First-principles data

- 2H-gallium(II) sulfide, temperature: 300: Boltzmann equation in the hybrid HSE06+D3 direction-averaged lattice thermal conductivity κ_lat at room temperature from the HSE06 phonon BTE 27.17 W m-1 K-1, LTC in the most thermally resistive direction at room temperature from the phonon Boltzmann equation at the HSE06 level 3.64 W m-1 K-1, ratio of κ_L along the most conductive direction to that along the least conductive at room temperature (Boltzmann transport, HSE06) 10.71, average phonon broadening relative to mode frequency at room temperature from the BTE with the HSE06 hybrid functional 0.48 %, HSE06 BTE fraction of phonon thermal conductivity arising from intermode tunneling at room temperature 0.16 %; vs expt.: thermal conductivity = 10 W/(m K) (single crystal, in the basal plane, 295 K, steady-state heat flow)
- Cd3BeS4 (space group I-42m), temperature: 300: Boltzmann equation in the hybrid HSE06 direction-averaged lattice thermal conductivity κ_lat at room temperature from the HSE06 phonon BTE 7.40 W m-1 K-1, LTC in the most thermally resistive direction at room temperature from the phonon Boltzmann equation at the HSE06 level 6.99 W m-1 K-1, ratio of κ_L along the most conductive direction to that along the least conductive at room temperature (Boltzmann transport, HSE06) 1.09, average phonon broadening relative to mode frequency at room temperature from the BTE with the HSE06 hybrid functional 1.22 %, HSE06 BTE fraction of phonon thermal conductivity arising from intermode tunneling at room temperature 1.22 %
- tetragonal HgGa₂SiP₄ (space group I4̄2m, #121), temperature: 300, grain: 50: Boltzmann equation in the hybrid HSE06 direction-averaged lattice thermal conductivity κ_lat at room temperature from the HSE06 phonon BTE 14.72 W m-1 K-1, LTC in the most thermally resistive direction at room temperature from the phonon Boltzmann equation at the HSE06 level 13.01 W m-1 K-1, ratio of κ_L along the most conductive direction to that along the least conductive at room temperature (Boltzmann transport, HSE06) 1.20, average phonon broadening relative to mode frequency at room temperature from the BTE with the HSE06 hybrid functional 0.58 %, HSE06 BTE fraction of phonon thermal conductivity arising from intermode tunneling at room temperature 0.41 %, directionally averaged HSE06 κ_L at room temperature with 50 nm grains 4 W m-1 K-1
- double perovskite La₂NiTiO₆, temperature: 300: Boltzmann equation in the hybrid HSE06 (remark: without scattering by spins) direction-averaged lattice thermal conductivity κ_lat at room temperature from the HSE06 phonon BTE 4.08 W m-1 K-1, LTC in the most thermally resistive direction at room temperature from the phonon Boltzmann equation at the HSE06 level 3.56 W m-1 K-1, ratio of κ_L along the most conductive direction to that along the least conductive at room temperature (Boltzmann transport, HSE06) 1.22